{"compound": "rhombohedral GeSi3", "space_group": "R3m", "method": "LDA", "theoretical lowest direct bandgap [eV]": 1.103}
{"compound": "CdCl2-type cadmium dibromide", "space_group": "R-3m", "system": "under an applied pressure of 2 GPa", "method": "HSE06@PBE", "theoretical VBM–CBM gap [eV]": 3.75, "measured": "CdBr2 (R-3m) at ambient pressure: band gap 4.5 eV"}
{"compound": "tetragonal LiMnSe2", "space_group": "I-42d", "method": "r2SCAN", "maximum atomic magnetic moment μ_max [μB]": 3.84, "magnetisation μ_0M [T]": 0.49, "Fermi-level spin polarization magnitude [%]": 100, "lowest energy among non-FM spin configurations, referenced to FM [meV per magnetic atom]": 80}
{"compound": "tetragonal ZnAl2SiP4", "space_group": "P-42m", "method": "r2SCAN, of the electrons alone, at long wavelengths", "birefringence": 0.040, "RI": 2.875}
{"compound": "tetragonal TiNbAl2", "space_group": "I-4m2", "method": "PBEsol", "bulk resistivity × MFP, directional mean [10⁻¹⁶ Ω m²]": 13.59, "ab-plane ρ × λ [10⁻¹⁶ Ω m²]": 15.64, "ρλ along the c-axis [10⁻¹⁶ Ω m²]": 10.78, "Poisson's ratio from the Hill-averaged bulk and shear moduli": 0.285}
{"compound": "GaBNP", "space_group": "P3m1", "system": "+3.6% biaxial strain in the (0001) plane", "method": "PBEsol", "remark": "doubtful: the gap is so narrow that the bands may be inverted", "harmonic average of the effective mass of holes over crystal directions [m_e]": 0.369}
{"compound": "tetragonal GaAl2N3", "space_group": "I4/mmm", "system": "under biaxial strain of -0.75% in the (100) plane", "method": "PBE0@PBE", "theoretical lowest direct bandgap [eV]": 5.574, "measured": "GaAl2N3 (alloy, P63mc): band gap 4.87 eV (film, optical transmittance and reflectance)"}
{"compound": "Ag2ZrBr6", "space_group": "P-31c", "method": "DD-r2SCANH with spin-orbit coupling", "E_g^dir − E_g (DD-r2SCANH) [eV]": 0.04}